thallium calcium sulfide Tl2CaS2 (space group R-3m), temperature: 900, bands: hse06, carriers: holes, doping: 19; strained cells' levels (r2SCAN, without spin-orbit coupling); hole deformation potential 2.3 eV
BiAgCs2Cl6 double perovskite; SCAN; volume per atom 31.3 Å³ per atom [measured: volume 31.43 Å³/atom (293 K, diffraction)]
Pt4Si3Ge (space group R3m); DFT-HSE06 (remark: doubtful); density of electronic states g(E) within roughly 0.2 eV on either side of the Fermi level 0.125 states/eV per atom
mercury indium gallium telluride HgInGa4Te8 (space group P-42m); DFT-HSE06; density of electronic states g(E) within roughly 0.4 eV on either side of the Fermi level 0.292 states/eV per atom